First-principles data

Task: estimate the PET-MAD-S 1.6 (machine-learned potential) result for the (110) surface plane of beta-AgLi [Pm-3m, cubic] (11.2 Å film).
Answer: surface energy per unit area 0.65 J/m^2

Q: What does r²SCAN+rVV10 give for ordered In$_{0.5}$Al$_{0.5}$I$_2$ [I4$_1$/a, tetragonal]?
A: The calculated band-gap energy is 2.65 eV.

Q: What does DFT (PBEsol) give for the Zn$_{\mathrm{i}}^{×}$ defect in ZnCdMgO$_3$ [Cm, monoclinic] (36-atom cell)?
A: The maximum atomic displacement in the host lattice is 0.340 Å.

Task: estimate the PBEsol0 result for ordered RbI$_{0.5}$Cl$_{0.5}$ [P4/mmm, tetragonal] (remark: doubtful: it includes the strain energy of another functional's geometry).
Answer: mixing energy relative to RbCl and RbI in the Fm-3m structure 49.72 meV/atom

Q: What does a learned potential, at 300 K with vibrations, on a structure that the potential relaxed and DFT didn't give for La2MgRu [Fm-3m]?
A: The volume at 300 K from a machine-learned potential including vibrational effects is 25.61 Å³ per atom.

Task: estimate the hybrid DFT (HSE06) result for Na2Sr2PbO5 [P-1].
Answer: calculated band-gap energy 2.91 eV

Q: What does DFT (PBEsol) give for ordered W$_{0.5}$Mo$_{0.5}$GeSi [Cm, monoclinic] (+2% biaxial strain in the (001) plane)?
A: The unit-cell parameter a is 8.166 Å, the lattice constant b is 4.693 Å, the lattice constant c is 9.138 Å, the calculated density is 9.126 g/cc, the average distance from each atom to its closest neighbor is 2.621 Å and the distance from tungsten to the closest atom in its first coordination shell is 2.582 Å.

Q: What does DFT (LDA) give for TiMg$_2$SiO$_6$ [R3, rhombohedral] (-0.8% biaxial strain in the (10-10) plane)?
A: The conduction-band effective mass is 2.06 m_e.

Q: What does HSE06@PBE give for Al$_2$GaN$_3$ [I4/mmm, tetragonal] (+2% uniaxial strain along [100])?
A: The calculated band-gap energy is 3.83 eV.
Experiment gives Al2GaN3 (alloy, P63mc) a band gap of 4.87 eV (film, optical transmittance and reflectance).

Q: What does DFT (r2SCAN) give for InYS$_2$ [R-3m, rhombohedral]?
A: The E$_{form}$ is -1.63 eV per atom.

Q: What does DFT (r2SCAN) give for CaY2S4 [I-42d]?
A: The calculated density is 3.90 g/cc, the energy relative to competing phases is 40 meV/atom and the E$_{coh}$ per atom is 5.55 eV per atom.
Experimentally, CaY2S4 (Yb3S4 type, Pnma) has a density of 3.48 g/cm³ (low-temperature modification, X-ray).

Task: estimate the r²SCAN, of the electrons alone, at long wavelengths result for Ba2ScSbO6 [Fm-3m].
Answer: index of refraction (n) 2.049 and birefringence δ 0.000

Task: estimate the DFT (LDA) result for KCs$_5$Cl$_6$ [C2/m, monoclinic].
Answer: calculated density 4.167 g/cc, average distance from each atom to its closest neighbor 3.348 Å, unit-cell parameter a 11.17 Å, lattice constant b 7.870 Å, lattice constant c 8.763 Å and β (conventional cell) 108.6 °

Task: estimate the CHGNet 0.3.0 (machine-learned potential) result for ordered Hf$_{0.5}$Ti$_{0.5}$Si [P2$_1$/m, monoclinic] (+0.8% biaxial strain in the (001) plane).
Answer: E$_{strained}$ − E$_{unstrained}$ 1.000 meV/atom and half-trace of the in-plane stress tensor (compression negative) 1.089 GPa

Task: estimate the r²SCAN+rVV10 result for AlCaSiH [P3m1, trigonal].
Answer: E$_{form}$ -0.48 eV per atom

Task: estimate the PET-OMAD-S (machine-learned potential) result for VTiSiGe [Cmm2, orthorhombic].
Answer: V/N 14.1 Å³ per atom

Q: What does PET-OMAD-S (machine-learned potential) give for ordered Sn$_{0.25}$Si$_{0.75}$ [R3m, rhombohedral]?
A: The bulk elastic modulus is 70 GPa.

Q: What does GLLB-SC give for BN [F-43m] (+2% biaxial strain in the (111) plane)?
A: The harmonic average of the effective mass of holes over crystal directions is 0.592 m_e.

Task: estimate the DFT (PBEsol) result for the Cl$_{\mathrm{C}}$ defect in ordered Hf$_{0.5}$Zr$_{0.5}$C [R-3m, rhombohedral] (1 in 32) (remark: doubtful).
Answer: energy of substitution 0.34 eV

Q: What does DFT (PBEsol) give for ordered PbHf$_{0.5}$Ti$_{0.5}$O$_3$ [I4mm, tetragonal] (-2% biaxial strain in the (100) plane)?
A: The conduction-band effective mass is 0.40 m_e.

Task: estimate the rigid-ion Morse (force field) result for rhombohedral BaTiO3 [R3m] (-1.5% uniaxial strain along [0001]) (remark: doubtful).
Answer: V/N 12.7 Å³ per atom
Measurements on unstrained BaTiO3 (R3m) find a volume of 12.84 Å³/atom (diffraction).

Task: estimate the vdW-DF3-opt2 result for CuLi$_4$H$_3$ [R-3m, rhombohedral].
Answer: calculated density 2.19 g/cc, energy relative to competing phases 41 meV/atom and Fermi-level density of states 0.10 per eV per atom

Task: estimate the HSE06+D3 result for mercurous iodide [R-3m, rhombohedral].
Answer: magnetic moment per atom 0.00 μB per atom

Q: What does LAK give for potassium tetrabromoplatinate(II) [P4/mmm, tetragonal] (+2% biaxial strain in the (001) plane)?
A: The conduction-band effective mass is 0.70 m_e.